rev-vdW-DF2 predicts that BN [P-6m2] has a cell volume per atom of 8.9 Å^3/atom. In experiments on BN (F-43m), the volume is 5.91 Å³/atom (diffraction).
GGA-PBE gives Gd₆Mg₂Zn [Immm] a cell volume per atom of 28.9 Å^3/atom.
GGA-PBE predicts that B₃Y [Pbam] has a cell volume per atom of 11.5 Å^3/atom.
GGA-PBEsol predicts that Cu₂Li [P6/mmm] has a cell volume per atom of 12.2 Å^3/atom.
MACE-MPA-0 (machine-learned potential) gives rhombohedral BaO₃Ti (+1% (0001) biaxial strain) a cell volume per atom of 13.7 Å^3/atom. In the lab, unstrained BaO3Ti (R3m) shows a volume of 12.84 Å³/atom (diffraction).
GGA-PBE predicts that zinc-blende GaSb [F-43m] has a cell volume per atom of 30.0 Å^3/atom.
PET-OMAD-S (machine-learned potential) gives fcc Ru a cell volume per atom of 13.4 Å^3/atom. In experiments on Ru (P63/mmc), the volume is 13.57 Å³/atom (diffraction).
MACE-MPA-0 (machine-learned potential) predicts that cubic BAs [F-43m] (+1.5% uniaxial strain along [111]) has a cell volume per atom of 14.0 Å^3/atom. As measured, unstrained BAs (F-43m) has a volume of 13.63 Å³/atom (diffraction).